First-principles data

La₂Ag₂Ti₃O₁₀ (I4/mmm, tetragonal) by r2SCAN meta-GGA → electronic permittivity 5.57, refractive index 2.36, birefringence 0.009, reflectance below the gap 0.164, electronic polarisability 30.6 Å³ per formula unit, highest polar longitudinal frequency 863 cm-1
trigonal GeO₂(101̄0) deposited on orthorhombic Ta₃N₅(110) by r2SCAN+rVV10 → work of separation 2.18 J/m², shortest distance across 1.82 Å, interface dipole 0.82 eV
WC-type vanadium nitride by r2SCAN meta-GGA → plasma energy 1.6 eV, root mean square Fermi speed 0.30 ×10⁶ m/s, states of both spins at Fermi level 0.09 per eV per atom, electron phonon coupling lambda 0.05, transport electron phonon coupling 0.07, phonon energy below which half of the transport coupling lies 64 meV; vs expt.: VN (Fm-3m): plasma energy = 6.4 eV (film, 300 nm, spectroscopic ellipsometry), electron–phonon coupling constant = 0.54 (by McMillan's formula, Coulomb parameter 0.11)
LaCo₃Cr₄O₁₂ (Im3̄, cubic) by r2SCAN+U → mean phonon frequency (La) 146 cm-1, mean phonon frequency (Co) 270 cm-1, mean phonon frequency (Cr) 324 cm-1, mean phonon frequency (O) 468 cm-1
Cs₃TaSeTe₃ (R3m, rhombohedral) by revM11 → calculated smallest direct gap 6.571 eV
ZrSiO4 (I41/amd) by an optimally tuned hybrid (PBE-based) → tuned share of exact exchange at short range 30.7 %, spread of the Wannier function that it's tuned on 0.99 Å²
Cu₂ScInO₄ (P3̄m1, trigonal) by r2SCAN shifted to the HSE06 gap → refractive index at long wavelengths 2.11, electronic permittivity 4.45, refractive index at 589 nm 2.19, birefringence at long wavelengths 0.153, birefringence at 589 nm 0.190, onset of direct absorption at 1 per μm 3.53 eV
Cu₂Cl₃ (Cc, monoclinic) by r2SCAN+U → density 3.56 g/cm³
Y₂ZrN₂F₂ (R3̄m, rhombohedral) by r2SCAN+D4 → net moment 0.00 μB/atom
NaGeN (P6₃mc, hexagonal) by diffusion Monte Carlo on cohesion (with LDA's fixed nodes) → cohesive energy by diffusion Monte Carlo 3.46 eV per atom
Y₃ScBi₄O₁₂ (Pm, monoclinic) by r2SCAN meta-GGA → hole mass (harmonic mean over directions) 1.416 m_e
La₂CuTiSe₅ (Cmc2₁, orthorhombic) by r2SCAN shifted to the HSE06 gap → calculated onset above band gap 0.21 eV, onset of direct absorption at 10 per μm 1.97 eV, direct absorption at 589 nm 19 per μm, efficiency of an ideal solar cell 0.5 μm thick by direct absorption 27.2 %